According to r²SCAN+rVV10, hexagonal Si3N4(10-10) deposited on PbS(100) has a work of interfacial separation of 1.29 J/m^2, a d_min (film–substrate) of 2.13 Å and an interface dipole potential step ΔV of 1.55 eV.
At the r2SCAN level, orthorhombic AlMnSmGe (space group Cmcm) (remark: 4f moments left out) shows a net magnetic moment μ of 0.0 μB per atom.
According to r2SCAN, Ti2Ru (space group I4/mmm) has a zz component of the Ti electric-field-gradient tensor in its principal axis system of 0.84 ×10²¹ V/m², a Ti quadrupolar asymmetry parameter η_Q of 0.00, a Ti quadrupolar coupling constant C_Q (absolute value) of 5.02 MHz, a highest nuclear quadrupole resonance frequency of titanium of 1.08 MHz, a zz component of the Ru electric-field-gradient tensor in its principal axis system of -0.46 ×10²¹ V/m² and a Ru quadrupolar asymmetry parameter η_Q of 0.00.
At the r2SCAN level, LaAc(AsO4)2 (space group I-4m2) shows an E_hull of 37 meV/atom, a cohesive energy of 5.58 eV per atom, a mass density of 5.73 g/cm^3 and a DFT+SOC formation energy of -2.589 eV per atom.
At the r²SCAN+U+rVV10 shifted to the HSE06 gap level, triclinic MoRb2BrCl6 (space group P1) shows a refractive index in the long-wavelength limit of 2.16, a high-frequency dielectric constant of 4.69, a real refractive index (589 nm) of 1.85, a long-wavelength birefringence of 0.684, a Δn at 589 nm of 0.315 and a direct absorption onset at α = 1 μm⁻¹ of 1.06 eV.
At the r2SCAN level, alpha-Sn2Pd shows an a-axis lattice constant of 6.542 Å and a c-axis length of 24.580 Å. Experiment gives Sn2Pd (I41/acd) a = 6.492, c = 24.363 Å (tetragonal, powder XRD).
At the r²SCAN+rVV10 level, HfN(100) deposited on In(001) shows a work of interfacial separation of 1.31 J/m^2, a d_min (film–substrate) of 2.56 Å and a ΔΦ (HfN relative to In) of -1.67 eV.
According to r2SCAN, Sr2NiBiN (space group P4/mmm) has an ω_p of 4.38 eV, a root-mean-square Fermi velocity of 7.23 ×10⁵ m/s, an electrical resistivity times electron MFP of 20.3 ×10⁻¹⁶ Ω m², a minimum unscreened plasma frequency of 1.06 eV, a plasma frequency along the direction where it is highest of 7.43 eV and a ρλ product along the best axis of 7.19 ×10⁻¹⁶ Ω m².
At the r²SCAN+rVV10 level, orthorhombic PaO2I (space group Cmcm) shows an E_hull of 0.0 meV/atom, a cohesive energy of 6.61 eV per atom, a mass density of 6.87 g/cm^3 and a DFT+SOC formation energy of -3.133 eV per atom.
At the r²SCAN+rVV10 level, Cs3Ga2AlTe6 (space group I4/mcm) shows a calculated VBM–CBM gap of 1.5 eV.
At the r2SCAN level, AgBS2 (space group R3c) shows a band center of the strongest IR absorption of 854 1/cm, an integrated molar absorption coefficient of the strongest IR band of 584 km/mol, a total infrared intensity of 1335 km/mol and a maximum polar LO phonon wavenumber of 970 1/cm.
According to EAM (force field), cubic PtCo4Ti (space group F-43m) (biaxially strained by -1% in the (111) plane) has an atomic volume of 12 Å^3/atom.